Simulation summary

When Pb(111)/PtSi(011) (MnP structure) is calculated with r2SCAN+rVV10, the work of separation is 1.32 J/m², the work of adhesion (at most twice the metal's surface energy) is 0.93 J/m², the contact angle is 0 degrees and the spacing is 2.14 Å. We ran r²SCAN on Ni₅GeSb (P4/mmm, No. 123) and found that its formation energy is -0.15 eV per atom. We ran r²SCAN on KAl₃(SO₄)₂(OH)₆ (R-3m, No. 166) and found that its lattice constant a is 6.993 Å and its lattice constant c is 17.244 Å. In the lab, it shows a = 7.02, c = 17.223 Å (diffraction). We ran r²SCAN on the ThGeSe(103) surface (I4/mmm, No. 139) (a half-occupied layer of Ge termination above Se) and found that its surface energy is 1.14 J/m². We ran r2SCAN+rVV10 on a learned potential's paths on C vacancy diffusion in graphite (C) (P6₃/mmc, No. 194) (path: the easiest) and found that its migration barrier is 1.07 eV. We ran r²SCAN on Ga₇Al₂ (P-31m, No. 162) and found that its resistivity times mean free path along worst axis is 6.33 ×10⁻¹⁶ Ω m². When Y₂Pt₂Cu (Immm, No. 71) is calculated with r²SCAN, the unscreened plasma energy of free electrons is 3.57 eV, the least unscreened plasma energy over polarisations is 2.55 eV, the lowest plasmon is 12.04 eV, the plasmonic quality −ε1/ε2 at 633 nm is 0.14, the sunlight absorbed by an opaque piece is 43 % and the daylight through a 10 nm film is 32 %. We ran r2SCAN+rVV10 on La8IrPt3Te4 (R-3m) and found that its resistivity times mean free path along worst axis is 39.3 ×10⁻¹⁶ Ω m².